CuKS2SeTh (space group #63) by r²SCAN+rVV10 shifted to the HSE06 gap → direct absorption onset at α = 1 μm⁻¹ 3.23 eV, theoretical absorption threshold measured from the band-gap energy 0.47 eV, direct absorption onset at α = 10 μm⁻¹ 3.73 eV, optical absorption coefficient for vertical transitions at a wavelength of 589 nm 0.00 per μm, ideal PCE at 0.5 μm absorber thickness (direct transitions only) 2.5 %
O6SnTi2 (space group #162), substitutional Sb on the Sn site, defect formation energy minimized over growth conditions by r²SCAN with HSE06 band edges → defect formation energy at the valence band maximum (q = +1) -2.79 eV, defect formation energy at the valence band maximum (q = -1) 3.27 eV
In4Pd5Zn (space group #123) by r²SCAN → formation energy per atom -0.56 eV atom⁻¹
Hf2N4NbV (space group #156), substitutional O on the N site (next to 3 Nb and 3 V), 1 out of 16 by r²SCAN → substitution energy -1.31 eV
iron trifluoride (space group #12) by HSE → size of the largest magnetic moment inside any iron atomic sphere 4.12 μB [experimental value: FeF3 (pyrochlore, Fd-3m): ordered moment 3.32 μB (for Fe, neutron diffraction)]
NiO (space group I4/mmm), spins up-up-down by HSE → largest on-site spin moment 1.692 μB [experimental value: NiO (Fm-3m): ordered moment 1.8 μB (for Ni, neutron diffraction)]
CHfNi (space group #189) by HSE (remark: doubtful: it includes the strain energy of another functional's geometry) → formation energy per atom -0.38 eV atom⁻¹
BaO12Sr3Ti4 (space group #123) by HSE → V/N 12.0 Å³ per atom
barium disulfide (space group #71) by r²SCAN+rVV10 (remark: without LO-TO splitting) → highest Γ-point phonon frequency 485 cm⁻¹ [experimental value: BaS2 (C2/c): highest zone-centre phonon 474 cm⁻¹ (nanostructure, Raman)]
CuAlBr4 (space group P-42c) by r²SCAN+rVV10 → energy above the convex hull 0.0 meV/atom, cohesive energy Ec 3.26 eV atom⁻¹, crystal density 4.08 g/cm³
P4Ru6U (space group #187), ruthenium-99 Mössbauer spectra by r²SCAN → ⟨δ⟩ relative to Ru metal -0.43 mm/s
O6Os2Rb (space group #227) by r²SCAN → total magnetic moment per atom 0.00 Bohr magnetons per atom